Computed values

| formula | symmetry | system | experimental value | theory | result |
|---|---|---|---|---|---|
| ZrSe2S | P2_1/m | - | - | HSE06 + SOC | σ/τ (undoped, best-conducting axis, 600 K) 0.00030 ×10¹⁸ per Ω m s; σ/τ (undoped, best-conducting axis, 900 K) 0.031 ×10¹⁸ per Ω m s; relaxation-time-normalized conductivity at 600 K (undoped, second-highest principal value) 5.3e-05 ×10¹⁸ per Ω m s; relaxation-time-normalized conductivity at 900 K (undoped, second-highest principal value) 0.0058 ×10¹⁸ per Ω m s; undoped σ/τ along the least conducting axis at 600 K 9.5e-06 ×10¹⁸ per Ω m s; undoped σ/τ along the least conducting axis at 900 K 0.00069 ×10¹⁸ per Ω m s |
| CsNaNp2Cl8 | C2/m | - | - | r2SCAN+rVV10 | hull distance 64 meV per atom; crystal binding energy relative to isolated atoms 4.24 eV per atom; density 4.46 g/cm^3; heat of formation with spin-orbit effects included -2.346 eV per atom |
| Ra3SrSe4 | Cmmm | - | - | r2SCAN+rVV10 | hull distance 28 meV per atom; crystal binding energy relative to isolated atoms 4.48 eV per atom; density 6.04 g/cm^3; heat of formation with spin-orbit effects included -2.258 eV per atom |
| SrCoNi | Imma | - | - | r²SCAN | ωp 3.25 eV; vF,rms 3.58 ×10⁵ m/s; product of electrical resistivity ρ and carrier mean free path λ 18.9 ×10⁻¹⁶ Ω m²; minimum plasma energy ħω_p 3.09 eV; ħω_p (max) 3.52 eV; product of bulk resistivity and mean free path (ρ0λ) along the optimal axis 14.8 ×10⁻¹⁶ Ω m² |
| LiBaGaSb2 | I-4m2 | - | - | MACE-MPA-0 (machine-learned potential) | lowest ω_opt(Γ) (< 0 if imaginary) 53.61 cm-1 |
| Co2TiGa | Fm-3m | - | volume = 12.50 Å³/atom (diffraction) | BEEF-vdW | mean atomic volume 12.6 Å3/atom |
| V2MoO8 | Cm | - | - | HSE | calculated smallest direct band-gap energy Eg,dir 2.65 eV; calculated band gap including spin-orbit coupling 2.29 eV |
| BaSr3Ti4O12 | I4mm | (110)-oriented surface, a half layer of O termination above Sr2Ti2O2, from the bulk band edges | - | HSE | CBM depth below vacuum 3.75 eV |